With DFT (r2SCAN), we obtain for the Cr-Rh-Ga compound CrRh₃Ga₂ (space group P3̄m1) a Ga quadrupolar coupling constant CQ (absolute value) of 2.54 MHz and a Ga NQR frequency ν_NQR (highest line) of 1.35 MHz.
With DFT-PBEsol, we obtain for the Sr-Ni-Zn compound SrNiZn₂ (space group R3m) a lowest optical phonon frequency at Γ (imaginary shown as negative) of 68.01 cm^-1.
With r²SCAN+U, we obtain for K₂Fe(TeO₄)₂·2H₂O (space group P1̄) a calculated lowest direct bandgap of 1.11 eV and a calculated band gap with SOC of 1.10 eV.
With r²SCAN+rVV10, we obtain for a film of MoGe₂(100) (Pnma) on NiSi₂(111) (Fm3̄m) an ideal work of separation (W_sep) of 2.35 J/m^2, a shortest nearest-neighbor distance across the interface of 2.33 Å and a contact potential difference of 0.29 eV.
Calculations on Fe7(PO4)6 (space group P-1) with r²SCAN+U shifted to the HSE06 gap yield a real part of the refractive index at 589 nm with the electric field 45° off the b axis of 1.86, a refractive index at 589 nm in a direction 30° from the a axis of 1.91 and a real part of the refractive index at 589 nm with the electric field 46° off the b axis of 1.93.
Calculations on the In-Sn-Bi compound InSn₂Bi (space group I4̄2d) with r²SCAN+rVV10 yield a plasma energy ħω_p of 1.58 eV, a root mean square (RMS) electron velocity on the Fermi surface of 5.69 ×10⁵ m/s, a ρ·λ of 117 ×10⁻¹⁶ Ω m², a lowest Drude plasma frequency of 1.57 eV, a largest intraband plasma frequency of 1.60 eV and a best-axis ρλ of 116 ×10⁻¹⁶ Ω m².
Calculations on interstitial H in BaAg2SnSe4 (space group I222) with hybrid DFT (HSE06) (remark: further charges may be stable) yield a transition level (1+/1-) above Ev of 0.08 eV and a transition level (1+/1-) below Ec of 0.78 eV.
Calculations on F on O's site next to interstitial O in HfO2 (space group Pca21) with hybrid DFT (HSE06) (remark: the host may rearrange around F_O–O_i(+1)) yield a complex binding energy for (F_O-Oᵢ)¹⁺ formed from F_O¹⁺ + Oᵢ⁰ (> 0 is attractive) of 0.15 eV.
With DFT (r2SCAN), we obtain for brookite TiO₂ (space group Pbca) a volume of 10.7 Å³/atom. Measurements on TiO2 (Pbca) find a volume of 10.72 Å³/atom (diffraction).
Calculations on titanium silicide (Ti₈Si) (space group I4/mmm) with r²SCAN, for the best-conducting or the mean polarisation (remark: above a zero of ε1 at 2.07 eV that is too damped to count) yield an energy ħω_pl of the lowest plasma resonance (highest-conductivity or mean polarisation) of 17.51 eV.
With PET-MAD-S 1.6 (machine-learned potential), we obtain for the (112̄0) surface of magnesium lead sulfide (MgPb₂S₃) (space group P3̄m1) (12.0 Å thick layer) (remark: doubtful: the cells may differ in a second way, such as a distortion that only some of them made, so their differences needn't come from the stated change) a surface energy of 0.40 J/m^2.
Calculations on a film of IrO₂(110) (P4₂/mnm) on PtO₂(110) (Pnnm) with r²SCAN+rVV10 (remark: this method failed a lab check: work of separation) yield an ideal work of separation (W_sep) of 3.75 J/m^2.
Calculations on n-type conduction in iridium sulfide (Ir₂S₃) (space group Pbcn) with r²SCAN + spin-orbit coupling (remark: The undoped crystal's own electrons and holes change the coefficient by 10 μV/K or more up to 10¹⁹ per cm³ at 900 K, and the second set's often at heavier doping and lower temperature too. Those values hang on the gap, and on giving electrons and holes the same relaxation time. r2SCAN usually makes a gap too narrow) yield a Seebeck coefficient at 600 K and a carrier concentration of 1e+18 cm⁻³ of -762 uV/K, a Seebeck coefficient at 600 K and a carrier concentration of 1e+19 cm⁻³ of -564 uV/K, a Seebeck coefficient at 600 K and a carrier concentration of 1e+20 cm⁻³ of -366 uV/K and a Seebeck coefficient at 600 K and a carrier concentration of 1e+21 cm⁻³ of -177 uV/K.
With DFT (r2SCAN), we obtain for the Mg-Ni-Sn compound Mg₂Ni₃Sn (space group R3̄m) an unscreened Drude plasma energy of 4.02 eV, a minimum Drude plasma frequency over polarization directions of 3.01 eV, an energy of the lowest-lying plasmon of 14.94 eV, a Q_LSP (−ε′/ε″) at 633 nm of 0.50, an αs (opaque sample) of 38 % and a luminous transmittance T_lum for a 10 nm thin film of 33 %.
With PET-OMat-S (machine-learned potential), we obtain for Sc2HfZr2Co2 (space group P1) (+2% uniaxial strain along [100], other dimensions held) an elastic strain energy of 3.006 meV atom⁻¹ and a uniaxial tensile stress (negative in compression) of 2.450 GPa.
With r²SCAN+rVV10, we obtain for GdTl₂P₂S₇ (space group C2/m) an electron effective mass of 1.30 mₑ.